DFT results

According to r2SCAN+DMFT at 600 K with a fixed double counting, hafnium chromium carbide (Hf₄CrC₅) (I4/m) (double counting: fixed, bands: r2scan, kelvin: 600) has a relative DMFT spectral weight of the magnetic ions at the poorer gap edge (taken as 0 for no gap or a gap set by a wide band) of 0.00 %. According to r2SCAN, intermetallic Sc₃MgIr₈ (P3m1) has an average volume per atom of 16.4 A^3/atom. At the r2SCAN+rVV10 with HSE06 band edges level, single-layer PdS₂/TaN (110) (remark: the sheet didn't stay whole; this method failed a lab check: a barrier's change between two contacts, against spectra) shows a Φ_Bn of 0.963 eV and a Φ_Bp of 1.274 eV. At the r2SCAN+rVV10 level, cesium potassium cadmium chloride (Cs₃K₃CdCl₈) (R3̄m) shows an energy separation between the two highest valence bands of 0.00 eV. According to r2SCAN, silver chromium sulfide (AgCr₅S₈) (P2₁/m) (remark: the magnetic order is undecided) has a magnetization M of 0.00 μB/atom. At the r2SCAN+rVV10 level, BaSr2Ni (Cmcm) shows a Fermi-level DOS projected onto Ba 5d orbitals (per eV per Ba atom) of 0.64, a Fermi-level DOS projected onto Sr 4d orbitals (per eV per Sr atom) of 0.44 and a Fermi-level DOS projected onto Ni 3d orbitals (per eV per Ni atom) of 0.18. At the r2SCAN+D4 level, Tb₂SBr₂ (R3̄m) shows an average volume per atom of 26.5 A^3/atom. At the r2SCAN level, intermetallic Ti₂TaMo₃ (Cmmm) shows a color coordinate L* of 77, a CIE 1976 a* coordinate of 1, a color parameter b* of -1 and a C*_ab of 2. According to an estimate of Ce³⁺'s light (PBEsol ΔSCF and a learned potential's force constants), LaSCl (P4/nmm) has an estimated Ce³⁺ Stokes shift of 0.13 eV and a predicted full width at half maximum of each of the two Ce³⁺ emission sub-bands at room temperature of 147 meV. At the MACE-MPA-0 (machine-learned potential) level, Lu₄CO₃ (Cmmm) ((001) biaxial strain, ε = -4.5%) shows a total energy per atom referenced to zero strain of 60.74 meV per atom and a half-trace of the in-plane stress tensor (compression negative) of -17.84 GPa. At the r2SCAN level, CsLiCa₂Tc₂O₁₀ (P4/nmm) shows an E_f of -2.15 eV/atom. At the r2SCAN level, Ba3YIrO6 (R-3c) shows an average Bader charge of Ba of 1.53 e, an average Bader charge of Y of 2.10 e, an average Bader charge of Ir of 1.24 e and an average Bader charge of O of -1.32 e. At the r2SCAN+rVV10 level, C₂₂H₁₈Cu₄I₄N₄S₂ (P1̄) shows an E_f of -0.02 eV/atom. According to r2SCAN, Y2PdO4 (Pbca) (at 300 K) has an upper cut-off frequency enclosing 50% of the integrated spectral thermal conductivity κ(ω) of 74 cm⁻¹ and an upper cut-off frequency enclosing 90% of the integrated spectral thermal conductivity κ(ω) of 215 cm⁻¹. At the r2SCAN level, TlCr5Se8 (C2/m) shows a Curie temperature (Tc) of 150 K, a molecular-field ordering temperature of 259 K, a Weiss temperature of 240 K and a magnon bandwidth W of 71 meV. According to the study of adsorption in HSE06+D4 (starting from r2SCAN's structures), Al₃BC(101̄0) surface (P6₃/mmc) (remark: at this coverage) has a H adsorption energy (HSE06+D4) of -0.21 eV. At the HSE06 level, BaGd2PtO5 (P4/mbm) shows a calculated band gap E_g of 3.96 eV. At the r2SCAN level, intermetallic SrCaAgAu (Amm2) shows an absorptive part of the interband relative permittivity at 3 eV of 5.0 and an absorptive part of the interband relative permittivity at 5 eV of 4.0. At the HSE06 level, migration of the B_Sc–Va_Sc pair in bixbyite Sc₂O₃ (Ia3̄) (charge state -3) shows a 3D migration barrier of 2.79 eV and an energy of the highest saddle point for an impurity jump of 2.30 eV. At the r2SCAN+rVV10 level, amorphous Sn61Zn20Hf19 oxide (remark: a learned potential made the glass) shows a mass density of 7.056 g/cc, a tensile modulus of 131 GPa, an average cation coordination of 5.75, an average bond length d_avg of 2.069 Å and a formation energy of -2.11 eV/atom. At the r2SCAN-L level, MnCu2Ga (F-43m) shows a magnetization M of 0.88 μB/atom. According to AMSET (r2SCAN's bands fitted to HSE06's, with spin-orbit coupling), BeGeN₂ (P4₁2₁2) has an AMSET-calculated hole mobility μ_h at room temperature of 213 cm²/(V s), a p-type PF_max (AMSET, 300 K) of 28.9 μW/(cm K²), a Seebeck coefficient calculated with AMSET at room temperature and a hole concentration of 10¹⁹ cm⁻³ of 381 uV/K, a figure of merit zT at room temperature and optimal hole doping, using an assumed value of κ_l of 0.60, an AMSET-calculated p-type mobility at room temperature along the axis with the second-highest mobility of 278 cm²/(V s) and an intrinsic hole–polar-phonon scattering rate at room temperature of 7.4 per ps. According to LDA, Bi_Nb (site 1 of 2) in NbS₃-I (P1̄) (1-in-8 replacement) has a calculated largest energy gap near the Fermi level of 0.426 eV and a calculated ε(lowest unoccupied) − ε(highest occupied) of 0.426 eV. As measured, undoped NbS3 (P-1) has a band gap of 1.0 eV (photoconduction edge). According to HSE06, NaSr₂O₆I (Fm3̄m) has a ρ of 5.231 g/cc, an average nearest-neighbor distance of 2.095 Å, a lattice parameter a of 8.117 Å and a mean separation ⟨d⟩ between strontium and its 12 closest neighbors of 2.875 Å. At the r2SCAN level, intermetallic ScZr₃Ir₄ (Pmmm) shows an electric field gradient V_zz at Sc of -0.65 ×10²¹ V/m², a scandium electric field gradient (EFG) asymmetry parameter of 0.51, an absolute value of eQV_zz/h at the scandium nucleus of 3.46 MHz and a highest Sc NQR frequency of 0.723 MHz. According to PBEsol, magnesium hafnium nitride (MgHf₅N₆) (C2/m) has a θ_D from the mean sound velocity of 568.4 K. According to r2SCAN shifted to the HSE06 gap, sodium cerium uranium nitride (Na₃CeU₂N₆) (C2/m) has a long-wavelength refractive index of 2.45, an ε_∞ of 5.98, a n at 589 nm of 2.63, a zero-frequency electronic birefringence Δn(0) of 0.519, a Δn at 589 nm of 0.664 and a direct absorption onset at α = 1 μm⁻¹ of 2.46 eV. According to r2SCAN, intermetallic MnRh₆Zn (P4/mmm) has a Fermi-level DOS projected onto Mn 3d orbitals (per eV per Mn atom) of 0.53, a Fermi-level DOS projected onto Rh 4d orbitals (per eV per Rh atom) of 1.14 and a Fermi-level DOS projected onto Zn 3d orbitals (per eV per Zn atom) of 0.026. According to r2SCAN+rVV10 with HSE06 band edges, Mg_Sn in copper magnesium tin telluride (Cu₂MgSnTe₄) (I4̄2m) (remark: further charges may be stable) has a (0/−1) charge transition level above the VBM of 0.06 eV, a (0/−1) charge transition level below the CBM of 0.87 eV, a (−1/−2) charge transition level above the VBM of 0.34 eV and a (−1/−2) charge transition level below the CBM of 0.59 eV. According to HSE06+SOC, the junction between In₀.₃₁₂₅Ga₀.₆₈₇₅As₀.₃₇₅Sb₀.₆₂₅ and In₀.₅Al₀.₄₃₇₅Ga₀.₀₆₂₅As₀.₄₃₇₅Sb₀.₅₆₂₅ on a (001) GaSb substrate has a band offset CBM(second layer) − CBM(first layer) of 0.339 eV, a band offset VBM(first layer) − VBM(second layer) of 0.254 eV, a calculated band gap E_g of the first layer of 0.262 eV and a calculated band gap E_g of the second layer of 0.855 eV. According to r2SCAN, AgAlSe2 (P3m1) has a distance to the convex hull of 96 meV per atom, an atomization energy per atom of 3.52 eV/atom and a ρ of 5.68 g/cc. In experiments on AgAlSe2 (chalcopyrite, I-42d), the density is 5.07 g/cm³ (X-ray). According to r2SCAN+rVV10 with HSE06 band edges, N_S in LaSbS₂Br₂ (P2₁/c) (4e site (0.16, 0.67, 0.8)) has a (+1/0) charge transition level above the VBM of 0.68 eV, a (+1/0) charge transition level below the CBM of 2.30 eV, a (0/−1) charge transition level above the VBM of 0.69 eV and a (0/−1) charge transition level below the CBM of 2.29 eV.